Calculated properties

Cl (Cmce), +1.5% uniaxial strain along [100]
functional: r2SCAN+D3(BJ)
hole conductivity effective mass (directional harmonic mean): 3.417 m_e

Bi$_2$InS$_4$F (C2/m)
functional: r2SCAN+rVV10
E$_f$: -0.86 eV/atom

MnP-type tungsten monophosphide (Pnma), (010) plane strained biaxially by -1%
functional: r2SCAN
volume: 14.4 Å³ per atom
observed: unstrained WP (Pnma): volume = 14.39 Å³/atom (diffraction)

nitrosyl fluoride (NOF) (P2$_1$2$_1$2$_1$)
functional: r2SCAN+rVV10
nitrogen electric field gradient (V$_{zz}$): -12.7 ×10²¹ V/m²
N-site field-gradient asymmetry parameter: 0.11
absolute value of the nuclear quadrupole coupling constant of nitrogen: 6.27 MHz
position of the highest-frequency peak in the nitrogen NQR spectrum: 4.87 MHz
oxygen electric field gradient (V$_{zz}$): -10.8 ×10²¹ V/m²
O-site field-gradient asymmetry parameter: 0.80

Bi$_4$MnS$_7$(31-1) (C2/m), S-terminated, with Bi beneath
functional: r2SCAN
on-site magnetic moment μ of the outermost Mn atoms: 4.23 μB

anti-CdI2-type dititanium monoxide, neutral O vacancy, in the oxygen-rich limit
functional: r2SCAN
unrelaxed formation energy E$_f$: 5.84 eV
Δμ$_{tot}$: 0.0 μB

Hg$_3$STe$_2$ (Cmc2$_1$)
functional: r2SCAN
remark: without LO-TO splitting
top zone-centre optical mode: 249 1/cm

CsLiAm2O4 (Cmcm)
functional: HSE06
calculated VBM–CBM gap: 1.64 eV